{"formula": "NaTl₂RhCl₆", "sg": "Fm3̄m", "xc": "HSE06", "theoretical band gap [eV]": 2.91}
{"formula": "ZnAl2SnN4", "sg": "I-4", "case": "on the lattice of ZnGa2SnN4", "xc": "revPBE0", "theoretical band gap [eV]": 3.46}
{"formula": "C12H8CdN4O2", "sg": "P21/c", "xc": "HSE06", "theoretical band gap [eV]": 2.97}
{"formula": "Ti₂GaN MAX phase", "xc": "r2SCANh", "theoretical band gap [eV]": 0.00}
{"formula": "NaCo(CO₃)(PO₄)", "sg": "P2₁", "xc": "r2SCAN+U", "theoretical band gap [eV]": 1.44}
{"formula": "scheelite-type SrMoO4", "sg": "I41/a", "case": "at 16 GPa", "xc": "r²SCAN", "theoretical band gap [eV]": 4.09}
{"formula": "CoRuSe₄", "sg": "P2₁/c", "xc": "HSE06", "theoretical band gap [eV]": 0.00}
{"formula": "BiCrO3", "sg": "R3m", "xc": "HSE06", "theoretical band gap [eV]": 3.31, "experimental value": "BiCrO3 (monoclinic distorted perovskite, C2/c): band gap = 1.4 eV (powder, soft X-ray emission and absorption)"}
{"formula": "AgBr₇", "sg": "P1̄", "xc": "HSE06", "theoretical band gap [eV]": 2.07}
{"formula": "TaTiN", "sg": "P31m", "xc": "rSCAN", "theoretical band gap [eV]": 0.00}
{"formula": "double perovskite Cs₂NaYF₆", "xc": "r2SCAN+rVV10", "theoretical band gap [eV]": 8.16}
{"formula": "Cs5CuPoO2", "sg": "P4/mmm", "xc": "HSE06", "theoretical band gap [eV]": 1.80}
{"formula": "BaSiₓGe₁₋ₓO₃ (x = 0.125)", "sg": "P2₁2₁2₁", "case": "disordered solid solution", "xc": "HSE06", "theoretical band gap [eV]": 5.51}
{"formula": "TaPd₆Zn", "sg": "P4/mmm", "case": "at 6 GPa", "xc": "HSE12s", "theoretical band gap [eV]": 0.00}
{"formula": "AcRh₂O₆", "sg": "P3̄1m", "xc": "HSE06", "theoretical band gap [eV]": 0.47}
{"formula": "In₃.₅Ga₃.₅Te₁₀", "sg": "R32", "case": "disordered solid solution", "xc": "HSE06", "theoretical band gap [eV]": 1.72}
{"formula": "MgZnSeS", "sg": "P3m1", "xc": "HSE06", "theoretical band gap [eV]": 2.83}
{"formula": "Zn₂LaSi₂", "sg": "P4/mmm", "case": "lattice parameters set to Mg₂LaSi₂ values", "xc": "HSE12s", "theoretical band gap [eV]": 0.00}
{"formula": "Ag₂SiSeTe₂", "sg": "Cmc2₁", "case": "biaxial ε∥ = +0.8%, (100) plane", "xc": "optB88-vdW", "theoretical band gap [eV]": 0.20}
{"formula": "SnS2", "sg": "P21", "xc": "PBEsol", "theoretical band gap [eV]": 1.38, "experimental value": "SnS2 (hexagonal, P-3m1): band gap = 2.3 eV"}
{"formula": "L12 Mn₃Ge", "sg": "Pm3̄m", "xc": "mBEEF", "theoretical band gap [eV]": 0.00, "experimental value": "Mn3Ge (phase not stated): band gap = 0 eV (a metal, no gap)"}
{"formula": "SrCu2O2", "sg": "I41/amd", "xc": "HSE06", "theoretical band gap [eV]": 3.19, "experimental value": "band gap = 3.3 eV (tetragonal, direct)"}
{"formula": "Bi₂I₄O₁₃", "sg": "P2₁2₁2₁", "xc": "r2SCAN0", "theoretical band gap [eV]": 5.70}
{"formula": "InAlO₃", "sg": "R3m", "case": "at 6 GPa", "xc": "HSE06", "theoretical band gap [eV]": 4.12}